When NaIBr2 (P63/mmc) is calculated with DFT (LDA), the calculated band gap is 0.64 eV.
When BaV2O5(SeO3) (Pnma) is calculated with DFT (r2SCAN), the cohesive energy is 5.38 eV per atom.
When Fe5Al2 (R-3m) is calculated with DFT (PBEsol), the resistivity at 300 K (a) is 11 μΩ cm and the resistivity at 300 K (c) is 28 μΩ cm.
When Ta2NbRh9 (P-3m1) is calculated with PET-OMat-S (machine-learned potential) (remark: without LO-TO splitting), the top optical phonon is 241 cm⁻¹.
We ran PET-MAD-S 1.6 (machine-learned potential) on Cs2AuI (R3m) and found that its lowest optical phonon at the zone centre (negative if imaginary) is 38.95 cm⁻¹.
We ran r2SCAN+rVV10 on RbMg2Cl5 (Cmcm) and found that its mean Bader basin volume (Rb) is 25.1 Å³, its mean Bader basin volume (Mg) is 5.7 Å³ and its mean Bader basin volume (Cl) is 30.9 Å³.
When chalcopyrite MgSiP2 (-2.25% uniaxial strain parallel to [001]) is calculated with DD-r2SCANH, the calculated band gap is 2.02 eV. In experiments on unstrained MgSiP2 (chalcopyrite, I-42d), the band gap is 2.34 eV (UV-vis-NIR transmittance).
When Rb4MgCl6 (R-3c) (gap: HSE06, wavelength: 589, thickness: 500) is calculated with an independent-particle absorption spectrum (r2SCAN+rVV10, shifted to HSE06's gap), the calculated height of the onset of absorption above the band gap is 0.05 eV, the refractive index at 589 nm is 1.61 and the birefringence at 589 nm is 0.009.
When Ba3Mn2PtO9 (R-3m) is calculated with r2SCAN+U shifted to the HSE06 gap, the refractive index at 589 nm (across c) is 2.35 and the refractive index at 589 nm (along c) is 2.55.
When C14H14CoN2O8 (P-1) is calculated with r2SCAN+rVV10, the shear modulus is 13.0 GPa, the Young's modulus is 34.1 GPa, the Poisson ratio is 0.31, the density is 1.94 g/cm³, the hydrostatic bulk modulus is 18.6 GPa and the universal anisotropy index is 8.7.
We ran r2SCAN+rVV10 on Ac4Ir2S (R-3m) and found that its electrons per atom (filled shells, Ac 6d) is 2.0, its band centre from the Fermi level (filled shells, Ac 6d) is -2.60 eV, its electrons per atom (filled shells, Ac 5f) is 0.3, its band centre from the Fermi level (filled shells, Ac 5f) is -2.38 eV, its electrons per atom (filled shells, Ir 5d) is 8.0 and its band centre from the Fermi level (filled shells, Ir 5d) is -2.45 eV.
When MgNi2Zn (I4/mmm) is calculated with DFT (r2SCAN), the wavelength (dip in reflectance) is 420 nm and the reflectance (dip in reflectance) is 35 %.
We ran r2SCAN+rVV10 on Cs4RbCuSb2 (R-3m) and found that its calculated least direct gap is 1.51 eV and its calculated band gap with spin-orbit coupling is 1.15 eV.
We ran r2SCAN+rVV10 on rhombohedral RbTmS2 (10-14) on a tetragonal CuBSe2 (110) substrate and found that its work of separation is 0.448 J/m², its shortest distance across is 1.82 Å and its interface dipole is -1.33 eV.
When MnIBr (P21/c) is calculated with r2SCAN+U+rVV10, the energy above hull is 8 meV/atom, the density is 4.70 g/cm³ and the formation energy with spin-orbit coupling is -1.034 eV/atom.
When Pd5Ge (C2/m) is calculated with DFT (r2SCAN), the reflectance (450 nm) is 53 %, the reflectance (550 nm) is 57 %, the reflectance (633 nm) is 61 % and the reflectance (650 nm) is 62 %.
We ran hybrid DFT (HSE06) on interstitial Pd in Ta2PdS6 (C2/m) (remark: further charges may be stable) and found that its transition level above valence band (+2/+1) is 0.23 eV and its transition level below conduction band (+2/+1) is 0.07 eV.
When ZrPt2Si2 (P4/nmm) is calculated with DFT (r2SCAN) (remark: metallic, and in good metals electrons carry most of the heat), the bulk over shear modulus is 2.83, the longitudinal sound speed is 5.03 km/s, the transverse sound speed is 2.47 km/s, the mean sound speed is 2.77 km/s, the Debye temperature is 326 K and the minimum lattice thermal conductivity is 0.87 W/(m K).
When δ-NbN (100) on a rock-salt LiI (100) substrate is calculated with r2SCAN+rVV10 (remark: this method failed a lab check: work of separation), the work of separation is 0.520 J/m².
When CaMg3Cu8 (R3m) is calculated with DFT (r2SCAN), the plasma frequency is 5.28 eV, the rms Fermi velocity is 6.19 ×10⁵ m/s, the resistivity times mean free path is 12.2 ×10⁻¹⁶ Ω m², the lowest plasma frequency is 4.87 eV, the highest plasma frequency is 6.02 eV and the resistivity times mean free path along best axis is 10.1 ×10⁻¹⁶ Ω m².
We ran HSE06 + SOC on conduction electrons in Ca2GeO4 (Fddd) and found that its Seebeck coefficient at 300 K (doping 1e+18 per cm³) is -384 μV/K, its Seebeck coefficient at 300 K (doping 1e+19 per cm³) is -195 μV/K and its Seebeck coefficient at 300 K (doping 1e+20 per cm³) is -60 μV/K.
We ran DFT (PBEsol) on the (010) Hf2RuSi2 surface (C2/m) (8.0 Å slab) and found that its density of states within about 0.2 eV of the Fermi level is 0.833 states/eV per atom.
When ScRh3B2 (P6/mmm) is calculated with DFT (r2SCAN), the states at the Fermi level per eV per atom of its element (Sc 3d) is 0.52, the states at the Fermi level per eV per atom of its element (Rh 4d) is 0.32 and the states at the Fermi level per eV per atom of its element (B 2p) is 0.15.
We ran DFT (LDA) on YRh2NiB (P4/mmm) and found that its density of states within about 0.2 eV of the Fermi level is 0.069 states/eV per atom.
We ran DFT (r2SCAN) on TiCoAl (P63/mmc) and found that its net moment is 0.00 μB per atom.
When RuNi4Al5 (P4/mmm) is calculated with DFT (r2SCAN), the resistivity at 300 K is 9.9 μΩ cm.
When CdSnAsP (I212121) is calculated with r2SCAN + SOC (remark: The undoped crystal's own electrons and holes change the coefficient by 10 μV/K or more up to 10¹⁸ per cm³ at 600 K and up to 10¹⁹ at 900 K, and the second set's often at heavier doping and lower temperature too. Those values, of which some even have their sign reversed, hang on the gap, and on giving electrons and holes the same relaxation time. r2SCAN usually makes a gap too narrow. HSE06 gives these bands a gap of 0.75 eV), the undoped Seebeck coefficient (c, 300 K) is -490 μV/K, the undoped Seebeck coefficient (c, 600 K) is -247 μV/K and the undoped Seebeck coefficient (c, 900 K) is -156 μV/K.
When Nb2GeB2 (Pmmn) is calculated with DFT (r2SCAN), the density is 7.70 g/cm³, the energy above competing phases is 80 meV/atom, the cohesive energy is 6.43 eV/atom and the states at Fermi level is 0.22 per eV per atom.
We ran r2SCAN with HSE06 band edges on Ce on Mg's site in high-pressure clinoenstatite (MgSiO3) (C2/c) (site 4e at 0 0.73 0.25) and found that its zero phonon line (electron capture at charge +2) is 4.56 eV, its relaxation energy (electron capture at charge +2) is 0.98 eV, its mean phonon energy (electron capture at charge +2) is 92 meV, its lower bound on the Huang Rhys factor (electron capture at charge +2) is 10.7, its classical barrier to nonradiative capture (electron capture at charge +2) is 3.27 eV and its emission peak if radiative (electron capture at charge +2) is 3.58 eV.
When the (100) AuCu5 surface (Cmmm) (3.7 Å slab) is calculated with rMS-RPBEl (remark: doubtful: it includes the strain energy of another functional's geometry), the surface energy is 1.46 J/m².
We ran r2SCAN+rVV10 with HSE06 band edges on β-YSF (10-10) with a hexagonal Li3P (10-11) overlayer, coincidence cell 2 and found that its valence offset (film less substrate) is 2.72 eV and its conduction offset (film less substrate) is 0.476 eV.
We ran MACE-MPA-0 (machine-learned potential) on Hf2ZrGeO8 (I-4) and found that its lowest optical phonon at the zone centre (negative if imaginary) is 97.39 cm⁻¹.